Within r²SCAN, Sc4SbTe4 (C2/m) is found to have a specific surface energy of the easiest face in its most favourable termination of 0.34 J/m^2 and an electron work function for the energetically most favorable surface orientation and termination of 4.31 eV. monolayer WSSe (S side down) on Au(110) was studied in r²SCAN+rVV10 with HSE06 band edges (remark: this method failed a lab check: a barrier's change between two contacts, against spectra), where its n-type Schottky barrier height equals 0.493 eV and its p-type Schottky barrier height equals 1.437 eV. Within r²SCAN+rVV10 with HSE06 band edges, a CaZn2P2(10-11) (P-3m1)/SrTiO3(100) (Pm-3m) heterostructure is found to have a valence band step from SrTiO3 to CaZn2P2 of 3.12 eV and a conduction band step from SrTiO3 to CaZn2P2 of 1.28 eV. Within r²SCAN+rVV10, Ag2CdCl4 (I-42m) is found to have an E_f of -0.9 eV per atom. As measured, unstrained TlNiF3 (6H, P63/mmc) has a saturation moment per atom of 0.084 μB (77 K). Within PBEsol, cubic perovskite TlNiF3 (No. 221) (+2% biaxial strain in the (110) plane) is found to have a magnetization M of 0.0 Bohr magnetons per atom. barium cerium rhenium oxide (Ba2CeReO6) (No. 12) was studied in r²SCAN+U, where its n-type DOS effective mass equals 9.8 m₀, its conduction band effective density of states Nc at 300 K equals 7.7e+20 cm^-3, its gap to the next-higher conduction band in the same spin channel equals 0.03 eV, its hole effective mass mp* equals 0.98 m₀, its hole DOS mass mdh equals 2.0 m₀ and its Nv at 300 K equals 6.9e+19 cm^-3. Ce2PdGa10 (I4/mmm) was studied in r²SCAN, where its N(EF) equals 0.28 per eV per atom. In experiments on HgS (F-43m), the highest zone-centre phonon is 177 cm⁻¹ (film, optical spectra). Within r²SCAN+rVV10, harmonic, metacinnabar (HgS) is found to have a softest optical mode frequency at the Γ point (r2SCAN, negative for an unstable mode) of 166 cm^-1, a highest optical phonon frequency at the Gamma point calculated with r2SCAN without LO/TO splitting of 166 cm^-1, a r2SCAN frequency of the softest cell-doubling mode (imaginary shown as negative) of 13 cm^-1, a softest unstable phonon frequency calculated with the r2SCAN functional (negative, or 0 if there is none) of 0 cm^-1, a highest phonon frequency calculated with r2SCAN of 291 cm^-1 and a mean vibrational frequency from the r²SCAN functional of 147 cm^-1.